First-principles data

formula, space group, system, measured, method, result
Rb3TeF8, "I-42m, #121", -, -, HSE06, max. abs. magnetic moment per Te atom (within atomic spheres) 0.18 μB
La2Ir5Ga2, R-3m, -, -, r2SCAN, average volume per atom 18.1 A^3/atom
SnAu2CdS4, "C2/m, #12", -, -, HSE06, computed band gap Eg 0.95 eV
Ag4Ba2GeSb3, "P-4m2, #115", -, -, r2SCAN+rVV10, colour parameter L* 67; a* value 1; CIE b* -5; chroma C* 5
bct Si, "I4/mmm, #139", +1.5% uniaxial strain along [001], "unstrained Si (Fd-3m): volume 20.02 Å³/atom (298 K, diffraction)", r2SCAN, average volume per atom 21.4 A^3/atom
AuCo2Zr3, "P4/mmm, #123", -, -, r2SCAN, elastic constant C11 194 GPa; elastic constant C12 96.5 GPa; elastic constant C13 111 GPa; elastic constant C33 202 GPa; elastic constant C44 56.6 GPa; elastic constant C66 50.5 GPa
Ga3LaCa, "Cmcm, #63", -, -, r2SCAN, R(450 nm) 47 %; R(550 nm) 50 %; R(633 nm) 48 %; R(650 nm) 47 %
Ge, "I4/mmm, #139", -, "Ge (diamond, Fd-3m): bulk modulus 77.2 GPa (298 K)", PBEsol, bulk modulus B 73 GPa
3R-GaSe, -, "rhenium atom occupying a selenium lattice site (site 2 of 2), 1 in 14", -, r2SCAN+rVV10, cell length a 3.757 Å; lattice constant c 22.83 Å; average distance from the dopant site to its 3 nearest neighbors 2.568 Å; volumetric strain based on volume per atom -5.189 %
CoRe2Ta3Si2B, "P-62m, #189", -, -, r2SCAN, E_f -0.54 eV/atom
Ti6GaC3, P21/m, -, -, r2SCAN, elastic constant C11 234 GPa; elastic constant C12 87.4 GPa; elastic constant C13 129 GPa; elastic constant C22 344 GPa; elastic constant C23 73.6 GPa; elastic constant C33 237 GPa
Ni9LaGe4, "I4/mcm, #140", -, -, r2SCAN, N(EF) 0.83 per eV per atom